{"compound": "Ga2SSeTe", "space_group": "Cm", "method": "GGA-PBEsol", "volume [Å3/atom]": 26}
{"compound": "Sr2Ca2In2N", "space_group": "I41/amd", "method": "r²SCAN", "Im ε_inter at ħω = 0.5 eV": 8.7, "Im ε_inter at ħω = 0.75 eV": 7.6, "Im ε_inter at ħω = 1 eV": 7.2, "Im ε_inter at ħω = 1.25 eV": 14, "Im ε_inter at ħω = 1.5 eV": 17, "Im ε_inter at ħω = 2 eV": 18}
{"compound": "G-Ce2Si2O7", "method": "r2SCAN+U", "stiffness matrix element C11 [GPa]": 136, "stiffness matrix element C12 [GPa]": 54.9, "stiffness matrix element C13 [GPa]": 47.3, "stiffness matrix element C22 [GPa]": 155, "stiffness matrix element C23 [GPa]": 76.4, "stiffness matrix element C33 [GPa]": 170}
{"compound": "YGaSe3", "space_group": "P3m1", "method": "r2SCAN+D3(BJ)", "formation energy per atom [eV per atom]": -1.4}
{"compound": "Ti4P3", "space_group": "I-43d", "method": "BLYP", "density of states within about 0.4 eV of the Fermi energy [states/eV per atom]": 0.740}
{"compound": "C24H16CuF6O4", "space_group": "P-1", "method": "r2SCAN+rVV10", "computed minimum direct band gap [eV]": 1.90}
{"compound": "TiV4W", "space_group": "F-43m", "method": "WC", "density of states within about 0.2 eV of the Fermi energy [states/eV per atom]": 1.550}
{"compound": "NaMgCrF6", "space_group": "P-31c", "method": "r2SCAN+U", "magnetization M [μ_B/atom]": 0.3}
{"compound": "tetragonal TlInSe2", "method": "r2SCAN+rVV10", "4p orbital population per Se atom (occupied states)": 4.5, "selenium 4p band centre (filled states only, valence band top at zero) [eV]": -2.43}
{"compound": "Y4N3", "space_group": "R-3m", "method": "vdW-DF-cx", "computed E_g [eV]": 0.0}
{"compound": "Bi4MnS7", "space_group": "C2/m", "method": "r2SCAN+rVV10", "volume [Å3/atom]": 24, "experimental value": "volume = 24.44 Å³/atom (293 K, diffraction)"}
{"compound": "YFeIr", "space_group": "Imma", "method": "r2SCAN+SOC", "Fe orbital magnetic moment (spin quantization axis along a) [μ_B]": 0.092, "m_orb(Fe) for M ∥ b [μ_B]": 0.087, "m_orb(Ir) for M ∥ b [μ_B]": 0.058}
{"compound": "α-GeTe", "method": "GGA-PBEsol", "computed minimum direct band gap [eV]": 0.52}
{"compound": "SrNiCu2", "space_group": "R-3m", "method": "r²SCAN", "ω_p [eV]": 4.77, "square root of the mean-square Fermi velocity [×10⁵ m/s]": 6.26, "bulk resistivity × electron mean free path [×10⁻¹⁶ Ω m²]": 14.0, "ω_p,min [eV]": 3.03, "maximum plasma energy ħω_p [eV]": 5.44, "ρλ product along the best axis [×10⁻¹⁶ Ω m²]": 11.0}
{"compound": "Ca3GeO5", "space_group": "P-43m", "method": "HSE", "computed E_g [eV]": 4.1}
{"compound": "Cd2OS", "space_group": "Cmc21", "method": "r²SCAN", "vibrational contribution to the free energy at 50 K [meV per atom]": 37, "vibrational contribution to the free energy at 100 K [meV per atom]": 32, "vibrational contribution to the free energy at 200 K [meV per atom]": 12, "vibrational contribution to the free energy at 298 K [meV per atom]": -18, "vibrational contribution to the free energy at 600 K [meV per atom]": -152, "vibrational contribution to the free energy at 1000 K [meV per atom]": -387}
{"compound": "Co3NiAl4", "space_group": "P3m1", "method": "r2SCAN+rVV10", "bulk modulus B_0 [GPa]": 133}
{"compound": "Tl2Ca2O5", "space_group": "Cmc21", "method": "HSE", "computed E_g [eV]": 2.1}
{"compound": "C2H7N3O3", "space_group": "Pna21", "method": "r2SCAN+rVV10", "rate of change of the band gap with pressure [meV/GPa]": -66.2, "computed volume deformation potential of the band gap a_V [eV]": 1.43, "computed derivative of the smallest direct gap with respect to ln V [eV]": 0.56, "hydrostatic bulk modulus [GPa]": 21.7}
{"compound": "BaSr2CaTe4", "space_group": "P2/m", "system": "+1% biaxial strain in the (100) plane", "method": "rev-vdW-DF2", "volume [Å3/atom]": 38}
{"compound": "LiBi3O4At2", "space_group": "Amm2", "method": "r²SCAN", "mean net atomic charge of Li from Bader analysis [e]": 0.92, "mean net atomic charge of Bi from Bader analysis [e]": 1.79, "mean net atomic charge of O from Bader analysis [e]": -1.28, "mean net atomic charge of At from Bader analysis [e]": -0.58}
{"compound": "Li2O2", "space_group": "P-62m", "system": "N substituting for O, 2e Wyckoff site, (x, y, z) = (0, 0, 0.31)", "method": "r2SCAN with HSE06 band edges", "ZPL energy for electron capture by the 0 charge state [eV]": 2.22, "classical energy barrier to non-radiative electron capture by the defect in charge state 0 [eV]": 0.00}
{"compound": "MgGeO3", "space_group": "R32", "method": "r²SCAN", "lowest zone-centre optic mode frequency (negative when imaginary) [cm⁻¹]": 217.3, "directionally averaged lattice thermal conductivity κ_L at 300 K [W m⁻¹ K⁻¹]": 16.02, "basal-plane (⊥ c) lattice thermal conductivity at T = 300 K [W m⁻¹ K⁻¹]": 14.83, "lattice thermal conductivity κ_L along c at 300 K [W m⁻¹ K⁻¹]": 18.39, "Tr(κ_L)/3 at 300 K with zero isotopic mass variance [W m⁻¹ K⁻¹]": 16.37}
{"compound": "Co2MnSi(110) (Fm-3m) on SnO(001) (P4/nmm)", "method": "r2SCAN+rVV10 with HSE06 band edges", "remark": "this method failed a lab check: a barrier's change between two metals on one substrate", "n-type SBH [eV]": -0.20, "p-type SBH [eV]": 0.45}
{"compound": "amorphous SiO2", "system": "Os on Si's site, mean over sites", "method": "HSE", "remark": "this method missed its lab check; a learned potential made the glass; HSE06 spreads holes too much in silica; often inside a band", "vertical charge transition level above the VBM, charge +1 to +2 [eV]": -0.70, "+1 → +2 charge transition level below the conduction band bottom, atoms fixed in the relaxed structure of charge state +1 [eV]": 8.19, "vertical charge transition level above the VBM, charge -1 to -2 [eV]": 8.52, "-1 → -2 charge transition level below the conduction band bottom, atoms fixed in the relaxed structure of charge state -1 [eV]": -1.04}
{"compound": "YRuIr", "space_group": "Imma", "system": "-1.5% biaxial strain parallel to (001)", "method": "PET-OMAD-S (machine-learned potential)", "lowest zone-centre optic mode frequency (negative when imaginary) [cm⁻¹]": 75.73}
{"compound": "olivine-type MgAl2S4", "system": "Al-on-Mg antisite, growth conditions most conducive to defect formation", "method": "r2SCAN with HSE06 band edges", "remark": "further charges may be stable", "formation energy in the +1 charge state with the Fermi level at the valence band maximum [eV]": -2.28}
{"compound": "CaCdSn2Se4", "space_group": "P2/m", "system": "Cd-site vacancy, growth conditions most conducive to defect formation", "method": "r2SCAN+rVV10 with HSE06 band edges", "formation energy in the 0 charge state with the Fermi level at the valence band maximum [eV]": -0.04, "formation energy in the -1 charge state with the Fermi level at the valence band maximum [eV]": -0.04, "formation energy in the -2 charge state with the Fermi level at the valence band maximum [eV]": -0.04}
{"compound": "HfCrRuAl(110) slab", "space_group": "F-43m", "system": "t_film = 6.6 Å", "method": "HSE", "largest on-site spin moment [μ_B]": 3.669}
{"compound": "LaTa4O12", "space_group": "Im-3m", "method": "HSE", "computed E_g [eV]": 0.0}
{"compound": "TlSn2Br5", "space_group": "I4/mcm", "system": "valence-band holes", "method": "r2SCAN+SOC", "thermopower at 600 K for a doping level of 1e+18 cm⁻³ [μV/K]": 739, "thermopower at 600 K for a doping level of 1e+19 cm⁻³ [μV/K]": 541, "thermopower at 600 K for a doping level of 1e+20 cm⁻³ [μV/K]": 343, "thermopower at 600 K for a doping level of 1e+21 cm⁻³ [μV/K]": 149}
{"compound": "Sb2Br9", "space_group": "P-3m1", "method": "r2SCAN+rVV10", "ρλ figure of merit along the worst transport axis [×10⁻¹⁶ Ω m²]": 359}